CuInTe2 [I-42d], Te vacancy, in the growth that favours it most
functional: r2SCAN+rVV10 with HSE06 band edges
formation energy with Fermi level at valence band top (charge +2): 2.26 eV
formation energy with Fermi level at valence band top (charge 0): 1.79 eV
formation energy with Fermi level at valence band top (charge -1): 2.60 eV
formation energy with Fermi level at valence band top (charge -2): 3.53 eV

Sr2Al6O11 [Pnnm], at 600 K
functional: r2SCAN
lattice thermal conductivity (a): 2.4 W/(m K)
lattice thermal conductivity (b): 1.6 W/(m K)
lattice thermal conductivity (c): 2.6 W/(m K)

Ru2MoAl [P4/mmm]
functional: r2SCAN
resistivity times mean free path along worst axis: 41.6 ×10⁻¹⁶ Ω m²

Pt₃TeSe₅ [R3], 2D sheet, 1-layer slab
functional: r2SCAN+D3(BJ)
cleavage energy: 0.44 J/m2

NaAlI₄ (sodium tetraiodoaluminate) [Pnma]
functional: r2SCAN+rVV10
shear modulus: 5.3 GPa
Young's modulus: 13.7 GPa
Poisson ratio: 0.29
density: 3.90 g/cm³
hydrostatic bulk modulus: 10.7 GPa
universal anisotropy index: 0.61

Ga₃Rh [P4₂/mnm]
functional: r2SCAN+rVV10
lattice constant a: 6.468 Å
lattice constant c: 6.532 Å
experiment: a = 6.481, c = 6.527 Å (powder XRD)

Th3Au4 [R-3]
functional: r2SCAN
width of hyperbolic range: 0.00 eV
mean interband ε2 from 800 to 2500 nm: 54

Y2ZrS5 [Cmcm]
functional: r2SCAN+rVV10
volume: 26.8 Å³/atom